DFT results

formula	symmetry	case	method	result	measured
WZrK₂N₄	I4̄	-	r²SCAN	average K Bader charge 0.82 e; average Zr Bader charge 2.30 e; average W Bader charge 2.46 e; average N Bader charge -1.60 e	-
SnGaIr₂Ba	P4/nmm	(100) face, film thickness 6.6 Å	r2SCAN+SOC	computed band gap Eg 0.00 eV	-
alpha-PbO2-type MgH₂	-	Pca2₁ before geometry optimization	PET-OMAD-S (machine-learned potential)	bulk modulus B0 50 GPa	bulk modulus 44 GPa (295 K)
Ag₃Co₂La₈	C2/m	-	r²SCAN	enthalpy of formation -0.06 eV per atom	-
AlIn₂Ba₃	P2₁/c	-	r²SCAN	NN In–Al separation 2.77 Å; NN Ba–In separation 3.50 Å	-
Ca3YAu4	Im-3m	-	r²SCAN	D(EF) with spin-orbit interaction 0.60 per eV per atom	-
TiAgKF₆	P312	-	r²SCAN	enthalpy of formation -3.04 eV per atom	-
Al₄Ga₂AsSb₅	Pmm2	-	GGA-PBEsol	Voigt–Reuss–Hill shear modulus 30.90 GPa; Hill Young's modulus EH 78.16 GPa; Hill-averaged Poisson ratio 0.265; Vickers hardness predicted by an empirical model 4.666 GPa; longitudinal acoustic velocity (polycrystalline average) 4.580 km s⁻¹	-